First-principles data

At the r²SCAN+SOC level, RbAuI$_4$O$_{12}$ [C2] shows a r2SCAN band gap with spin-orbit coupling of 2.64 eV. In the lab, it shows a band gap of 2.5 eV.

According to r²SCAN+SOC, ScZnRbF$_6$ [Imma] has a r2SCAN band gap with spin-orbit coupling of 5.35 eV.

According to r²SCAN+SOC, BaHgGeSe4 [Ama2] has a r2SCAN band gap with spin-orbit coupling of 1.55 eV. As measured, it has a band gap of 2.49 eV (orthorhombic).

According to r²SCAN+SOC, RuAsSe [P2$_1$] has a r2SCAN band gap with spin-orbit coupling of 1.01 eV.

At the r²SCAN+SOC level, C14H8O2N2Br2 [P-1] shows a r2SCAN band gap with spin-orbit coupling of 0.91 eV.

At the r²SCAN+SOC level, Be$_2$CaP$_2$ [P$\bar{3}$m1] shows a r2SCAN band gap with spin-orbit coupling of 0.98 eV.

According to r²SCAN+SOC, C$_6$H$_8$CaO$_7$ [C2/m] has a r2SCAN band gap with spin-orbit coupling of 1.58 eV.

At the r²SCAN+SOC level, YSbO4 [I41/a] shows a r2SCAN band gap with spin-orbit coupling of 3.32 eV.

At the r²SCAN+SOC level, PbCs$_3$Ge$_2$Br$_9$ [P$\bar{3}$m1] shows a r2SCAN band gap with spin-orbit coupling of 0.41 eV.

At the r²SCAN+SOC level, SrSn2Te3 [Immm] shows a r2SCAN band gap with spin-orbit coupling of 0.68 eV.

According to r²SCAN+SOC, BaGaB$_4$O$_8$(OH)·H$_2$O [C2/c] has a r2SCAN band gap with spin-orbit coupling of 5.87 eV.

At the r²SCAN+SOC level, RhBaRbF$_6$ [F$\bar{4}$3m] shows a r2SCAN band gap with spin-orbit coupling of 2.68 eV.

At the r²SCAN+SOC level, C4H12N6O4S2 [C2/c] shows a r2SCAN band gap with spin-orbit coupling of 2.31 eV.

At the r²SCAN+SOC level, C$_{28}$H$_{22}$Ag$_2$Cl$_2$O$_8$ [P$\bar{1}$] shows a r2SCAN band gap with spin-orbit coupling of 2.05 eV.

At the r²SCAN+SOC level, TlIn4Br5 [Immm] shows a r2SCAN band gap with spin-orbit coupling of 1.32 eV.

At the r²SCAN+SOC level, Zn$_2$BO$_4$H [P2$_1$] shows a r2SCAN band gap with spin-orbit coupling of 3.58 eV. In the lab, it shows a band gap of 5.33 eV (powder, 295 K, diffuse reflectance).